## TaSr2SbO6 [R-3]
r2SCAN meta-GGA results
volume: 14 Å³ per atom

## Ba3Pt3F16 [P-1]
r2SCAN meta-GGA results
volume: 15 Å³ per atom

## Ru2CaP2 [I4/mmm]
DFT (PBE) results
volume: 16 Å³ per atom

## B2 IrSc
r2SCAN meta-GGA results
volume: 17 Å³ per atom
measured: volume 16.48 Å³/atom (diffraction)

## InBP2 [P3m1]
DFT (PBEsol) results
volume: 18 Å³ per atom

## SrTa2O6 [Pbcn]
HSE06 hybrid DFT results
volume: 14 Å³ per atom
measured: SrTa2O6 (Pnma): volume 13.12 Å³/atom (diffraction)

## sodium telluride (Na2Te) [Fm-3m], under 4.5 GPa
DFT (PBEsol) results
volume: 27 Å³ per atom
measured: Na2Te (Fm-3m) at ambient pressure: volume 32.60 Å³/atom (diffraction)

## lutetium monotelluride (LuTe) [P63/mmc]
r2SCAN+rVV10 results
volume: 27 Å³ per atom
measured: LuTe (Fm-3m): volume 26.48 Å³/atom (diffraction)

## rhombohedral germanium selenide [R3m]
DFT (PBEsol) results
volume: 22 Å³ per atom
measured: GeSe (Pnma): volume 22.57 Å³/atom (diffraction)

## strontium disilicide (SrSi2) [R-3m]
r2SCAN meta-GGA results
volume: 25 Å³ per atom
measured: SrSi2 (P4132): volume 23.26 Å³/atom (diffraction)

## ordered Hg0.5Cd0.5F2 [I41/amd]
HSE06 hybrid DFT results
volume: 14 Å³ per atom

## HfGeN2 [P-6m2]
PET-OMAD-S (machine-learned potential) results
volume: 12 Å³ per atom

## Rb2LiFeCl6 [Fm-3m]
r2SCAN+U+rVV10 results
volume: 24 Å³ per atom

## ZrLi3P2 [P-3m1]
DFT (PBEsol) results
volume: 14 Å³ per atom

## Hf3NbC4 [Pm-3m]
DFT (PBEsol) results
volume: 12 Å³ per atom

## TlTe2 [P-3m1]
DFT (PBEsol) results
volume: 31 Å³ per atom

## nickeline (nickel arsenide) [P63/mmc], -2% equibiaxial strain in (0001)
PET-OMat-S (machine-learned potential) results
volume: 14 Å³ per atom
measured: unstrained NiAs (P63/mmc): volume 14.07 Å³/atom (diffraction)

## silver tetracyanoborate (AgBC4N4) [P-43m]
r2SCAN meta-GGA results
volume: 19 Å³ per atom

## orthoferrite SmFeO3
HSE06 hybrid DFT results
volume: 12 Å³ per atom
measured: volume 11.63 Å³/atom (diffraction)

## δ-titanium hydride [Fm-3m]
DFT (PBE) results
volume: 7 Å³ per atom
measured: volume 7.25 Å³/atom (diffraction)

## AlAu4 [P213]
r2SCAN meta-GGA results
volume: 17 Å³ per atom
measured: volume 16.59 Å³/atom (diffraction)

## magnesium germanium phosphide (MgGeP2) [P3m1]
r2SCAN meta-GGA results
volume: 22 Å³ per atom

## W2Nb [I4/mmm]
r2SCAN meta-GGA results
volume: 17 Å³ per atom

## K4SeBr2 [R-3m]
r2SCAN+rVV10 results
volume: 36 Å³ per atom